Simulation summary

| formula | space group | system | functional | volume [Å³/atom] | experiment |
|---|---|---|---|---|---|
| Ga2SBr2 | P21/m, monoclinic | - | r2SCAN+rVV10 | 29.2 | - |
| Rb3At2Br | Immm, orthorhombic | - | r2SCAN+rVV10 | 48.0 | - |
| rippite (KNbSi2O7) | - | - | r2SCAN | 14.2 | volume = 14.13 Å³/atom (diffraction) |
| InSbF6 | C2/m, monoclinic | -3% uniaxial strain along [100] | r2SCAN | 17.4 | - |
| Ce2Fe12P7 | P-6, hexagonal | - | r2SCAN | 12.5 | - |
| BaLaNiS3 | Cmcm, orthorhombic | - | r2SCAN+rVV10 | 24.5 | - |
| post-perovskite MgGeO3 | Cmcm, orthorhombic | - | WC | 9.4 | MgGeO3 (C2/c): volume = 10.88 Å³/atom (293 K, diffraction) |
| LiNb3 | Cmme, orthorhombic | - | PBEsol | 17.7 | - |
| Ni3In2Ge | P6/mmm, hexagonal | - | SCAN+rVV10 | 15.7 | - |
| Sr3CdO4 | Pm-3m, cubic | - | optB88-vdW | 16.4 | - |
| Cs3Eu2Cl7 | I4/mmm | - | r2SCAN+rVV10 | 36.3 | - |
| TaW2N3 | P3121, trigonal | - | r2SCAN | 11.8 | - |